AgIn2PSe2 (I-4m2), In on Ag's site, in the growth that favours it most by r2SCAN+rVV10 with HSE06 band edges (remark: further charges may be stable) => formation energy with Fermi level in mid gap 0.10 eV
a-Nb0.65Ti0.35O2.325 by r2SCAN+rVV10 (remark: a learned potential made the glass) => density 4.209 g/cm³, Young's modulus 83.434 GPa, mean coordination of the cations 5.587, mean bond length 1.951 Å, formation energy -2.983 eV/atom
AgFeSi2O6 (C2/c) by r2SCAN+U => energy above hull 32 meV/atom, density 4.72 g/cm³
MgMoO4 (Cmcm) by HSE06+BSE => binding energy of the lowest direct exciton 2.213 eV, energy of the lowest bright exciton 3.761 eV, refractive index at 589 nm with excitons 1.927 [measured: MgMoO4 (C2/m): refractive index = 1.83 (powder, at 589 nm, middle principal value, grain immersion in white light)]
herzenbergite (SnS), under uniaxial strain of -2.25% in the [010] direction by HSE06 hybrid DFT => lowest optical phonon at the zone centre (negative if imaginary) 37.82 cm⁻¹
AlO(OH) in bilayer form by r2SCAN+rVV10 (remark: this method failed a lab check: normal stiffness) => normal stiffness 243 GPa/nm
SrAl2O4 (Pnma), at 2.5 gigapascals by r2SCAN meta-GGA => lattice constant a 9.184 Å, lattice constant b 2.896 Å, lattice constant c 10.55 Å, density 4.866 g/cm³, mean distance to the nearest neighbour 1.992 Å, shortest distance from Sr to its first shell of neighbours 2.420 Å
C18H12BrN5O (P-1) by r2SCAN+rVV10 => nearest neighbours (C–H) 1.08 Å, nearest neighbours (C–N) 1.15 Å, nearest neighbours (C–O) 1.22 Å, nearest neighbours (N–N) 1.29 Å, nearest neighbours (C–C) 1.38 Å, nearest neighbours (C–Br) 1.90 Å
AlGeSi6 (R3), fixed SnGeSi6 cell by DFT (PBEsol) => mean distance to the nearest neighbour 2.393 Å, mean distance from the Al site to its 5 nearest neighbours 2.654 Å
SrSbSe2F (P4/nmm), electrons by r2SCAN with spin–orbit coupling (remark: The undoped crystal's own electrons and holes change the coefficient by 10 μV/K or more up to 10¹⁹ per cm³ at 300 K, up to 10²⁰ at 600 K and up to 10²⁰ at 900 K, and the second set's often at heavier doping and lower temperature too. Those values, of which some even have their sign reversed, hang on the gap, and on giving electrons and holes the same relaxation time. r2SCAN usually makes a gap too narrow. HSE06 gives these bands a gap of 0.06 eV) => Seebeck coefficient at 900 K (doping 1e+18 per cm³) -36 μV/K, Seebeck coefficient at 900 K (doping 1e+19 per cm³) -54 μV/K, Seebeck coefficient at 900 K (doping 1e+20 per cm³) -168 μV/K, Seebeck coefficient at 900 K (doping 1e+21 per cm³) -126 μV/K
BaSiF6 (R-3m) by HSE06 hybrid DFT => computed band gap 10.17 eV
TcBr3 (Pmmn) by HSE06 hybrid DFT => computed band gap 1.51 eV